First-principles data

Task: estimate the PET-OMat-S (machine-learned potential) result for MnFe₂Ni (I4/mmm).
Answer: cell volume per atom 11.3 Å³ per atom

Task: estimate the r2SCAN result for a disordered solid solution of (BaₓSr₁₋ₓ)₂In₂O₅ (x = 0.643) (Ima2).
Answer: cell volume per atom 16.5 Å³ per atom

Q: What does MS1 give for Sr₂CaO₂ClBr (I4mm)?
A: The cell volume per atom is 21.9 Å³ per atom.

Q: What does PBEsol+U give for Sr₃Zn₃BiAs₂H₃ (R3)?
A: The cell volume per atom is 19.1 Å³ per atom.

Task: estimate the SevenNet-0+D3(BJ) (machine-learned potential) result for LiIn2NbO6 (R3).
Answer: cell volume per atom 12.2 Å³ per atom

Task: estimate the LDA result for NaAg₃HfS₄ (P4̄3m).
Answer: cell volume per atom 23.2 Å³ per atom

Experiment gives C2H3InO5 (I-42d) a volume of 10.66 Å³/atom (298 K, diffraction).
Q: What does r2SCAN+rVV10 give for C₂H₃InO₅ (I4̄2d)?
A: The cell volume per atom is 10.6 Å³ per atom.

Q: What does r2SCAN give for Sc2Al2GeO8 (C2/m)?
A: The cell volume per atom is 10.5 Å³ per atom.